Calculated properties

According to r2SCAN+rVV10, As2O3 in #5 has a calculated least direct gap of 4.15 eV. Experimentally, As2O3 (monoclinic, P21/c) has a band gap of 4.0 eV.
According to isotropic Eliashberg theory in PBEsol, RbRh2Sb2 in #139 has a superconducting temperature by isotropic Eliashberg theory of 0.0 K.
According to PET-OMAD-S (machine-learned potential), hcp Ru in P63/mmc (at 1.5 GPa) has a volume of 13 Å³/atom. As measured, Ru (P63/mmc) at ambient pressure has a volume of 13.55 Å³/atom (diffraction).
According to HSE06 hybrid DFT, Rb2TlInCl6 in #225 has a calculated band gap of 3.2 eV.
At the r2SCAN meta-GGA level, K2CoH7 in #156 shows a calculated least direct gap of 3.27 eV.
At the r2SCAN, for one domain at 0 K level, K3AgCl4 in #160 shows a size of the longitudinal piezoelectric coefficient d along c of 4.3 pC/N.
At the DFT (PBE) level, AlBP2 in P-4m2 (-2.25% biaxial strain in the (110) plane) shows a volume of 16 Å³/atom.
According to HSE06 hybrid DFT, La2ScCrO6 in #15 has a calculated least direct gap of 4.60 eV.